PBEsol+U run on Ti2CO (R-3m) finished: computed band-gap energy = 0.00 eV
r²SCAN run on KMn2SbSe (I4mm) finished: computed band-gap energy = 0.70 eV
LDA run on Ca2NCl (R-3m) finished: computed band-gap energy = 2.19 eV
PBE run on zinc-blende cadmium(II) selenide finished: computed band-gap energy = 0.48 eV [observed: band gap 1.7 eV (sphalerite, 300 K, direct)]
PBEsol run on β-carborundum, (110) in-plane biaxial strain of +1% finished: computed band-gap energy = 1.16 eV [observed: unstrained SiC (3C, F-43m): band gap 2.2 eV (bulk)]
HSE06 run on GaAlSe3 (Cc) finished: computed band-gap energy = 2.43 eV
r²SCAN run on MnIrP (P4/nmm) finished: computed band-gap energy = 0.00 eV
PBE0@PBE run on fluorite CdF2 (Fm-3m), at 12 GPa finished: computed band-gap energy = 6.23 eV [observed: CdF2 (cubic fluorite, Fm-3m) at ambient pressure: band gap 8.0 eV]
r²SCAN run on Ba3SrN2F2 (Cm) finished: computed band-gap energy = 1.47 eV
PBE run on Ho3NiAl3Si2 (P-62m) (remark: 4f levels left out) finished: computed band-gap energy = 0.00 eV
DD-RSH-CAM with spin-orbit coupling run on Cs2MgH4 (I4/mmm) finished: computed band-gap energy = 5.28 eV
LDA run on silver niobium oxide (R-3) finished: computed band-gap energy = 2.08 eV [observed: AgNbO3 (Pbcm): band gap 2.8 eV (polycrystal, UV-vis absorption)]
LDA run on antifluorite Rb2Se (Fm-3m), +1.5% biaxial strain in the (001) plane, other dimensions held finished: computed band-gap energy = 1.74 eV
r²SCAN+D4 run on P2BrCl7 (P21) finished: computed band-gap energy = 2.48 eV
optB88-vdW run on WNi (Pm-3m) finished: computed band-gap energy = 0.00 eV
HSE06 run on caesium fluoride (P63/mmc) finished: computed band-gap energy = 7.26 eV [observed: CsF (Fm-3m): band gap 9.9 eV]